Calculated properties

BaScGeF in P4/nmm, no. 129; DFT (PBEsol); mean electron mass 2.31 m_e
amorphous In0.13Sb0.55Se0.32; r²SCAN with HSE06's shift (remark: a learned potential made the glass; this method failed a lab check: Tauc gap, between like materials); calculated Tauc gap 0.242 eV
Zn2SnS4 in I-42m, no. 121, at 600 K; DFT (r2SCAN); frequency below which heat is carried in 100 nm grains (50%) 51 cm-1; frequency below which heat is carried in 100 nm grains (90%) 92 cm-1
CaPb2Te3 in P-3m1, no. 164, (10-10) slab, 11.8 Å film; HISS; surface electron affinity 3.93 eV
CrPd15Sb4 in P4/mmm, no. 123; DFT (r2SCAN); net moment 0.00 μB/atom
La3FeAl3Si2 in P-62m, no. 189, (10-10) slab, 6.1 Å film; DFT (r2SCAN); density of states within about 0.2 eV of the Fermi level 0.502 states/eV per atom; spin polarisation near the Fermi level -29.09 %; largest spin moment on one atom 2.634 μB
Gd2Ti2O7 in Cmc21, no. 36; DFT (r2SCAN); hole mass (along a) 2.2 m_e; hole mass (along c) 7.2 m_e; hole mass (along b) 16 m_e
Ba4YSbO8 in Cmmm, no. 65; hybrid DFT (HSE06); electronic permittivity 3.70; refractive index 1.92; birefringence 0.034; reflectance below the gap 0.100; electronic polarisability 27.0 Å³ per formula unit
Sc2HfNbO in P4/mmm, no. 123; DFT (r2SCAN); quadrupole coupling size (Hf) 115 MHz; highest NQR line (Hf) 24.6 MHz; field gradient Vzz (Nb) 1.43 ×10²¹ V/m²; field gradient's asymmetry (Nb) 0.00; quadrupole coupling size (Nb) 11.0 MHz; highest NQR line (Nb) 1.84 MHz
CaTi2O4(001)/Si3Ge(210) [diamond structure (310)] interface; r²SCAN+rVV10; shortest distance across 1.79 Å; interface dipole -1.97 eV
α-NdIr2Si2, neutral missing Si atom, Si-rich; DFT (r2SCAN); unrelaxed formation energy 3.71 eV; change of net moment without 4f moments 0.0 μB
SrPbSnO4 in Cmcm; hybrid DFT (HSE06); calculated smallest direct gap 4.091 eV
MgIn2Se4 in I-42m, +1.6% biaxial strain in the (110) plane; DFT (PBEsol); lowest optical phonon at the zone centre (negative if imaginary) 62.19 cm⁻¹
CrB-type NbB in Cmcm, no. 63; SevenNet-0 (machine-learned potential); volume 11.6 Å³/atom; vs observed: volume = 11.39 Å³/atom (diffraction)
Pr5Co19B6 in P6/mmm, no. 191; r²SCAN+DMFT at 600 K with a fixed double counting (remark: 4f levels left out); magnetic ions' share of the states at the poorer edge of the gap by DMFT, taken as 0 if there is no gap or a wide band sets it 0.00 %
La6As2PTe3 in C2/m; r²SCAN+rVV10; interband ε2 (0.5 eV) 12; interband ε2 (0.75 eV) 11; interband ε2 (1 eV) 5.5; interband ε2 (1.25 eV) 2.3; interband ε2 (1.5 eV) 1.3; interband ε2 (2 eV) 1.6
Ni6SbTe2 in I4mm, no. 107, (100) slab, 3.8 Å film; DFT (PBEsol); density of states within about 0.2 eV of the Fermi level 1.295 states/eV per atom
ZrRuRhGa in F-43m, no. 216, +3.38% shear strain between [110] and [001]; SevenNet-l3i5 (machine-learned potential); lowest optical phonon at the zone centre (negative if imaginary) 107.1 cm⁻¹
BaNiF4 in Cmc21, no. 36; r²SCAN+D3; lattice constant a 4.156 Å; lattice constant b 14.319 Å; lattice constant c 5.761 Å; vs observed: a = 4.14 Å (on the paper's own axes)
CsCl-type MnPd, -2.4% biaxial strain in the (001) plane; DFT (PBEsol) (remark: not the ground state); lowest optical phonon at the zone centre (negative if imaginary) 199.3 cm⁻¹
NiAuIn2 in P-3m1, (10-10) surface, ending in In over NiAu; DFT (r2SCAN); surface energy 0.85 J/m2
CdAsP in I212121, no. 24, conduction electrons; HSE06 with spin–orbit coupling; Seebeck coefficient at 300 K (doping 1e+18 per cm³) -374 μV/K; Seebeck coefficient at 300 K (doping 1e+19 per cm³) -188 μV/K; Seebeck coefficient at 300 K (doping 1e+20 per cm³) -70 μV/K
TiCuAl2 in P4/mmm, no. 123; DFT (PBEsol) (remark: without LO-TO splitting); top optical phonon 381 cm-1
YSi/GaSb(100) interface; r²SCAN with HSE06 band edges (remark: this method failed a lab check: a barrier's change between two contacts on one III–V crystal; this method failed a lab check: a barrier's change between two nitrides or other such compounds on Si or Ge); electron barrier 0.219 eV; hole barrier 0.318 eV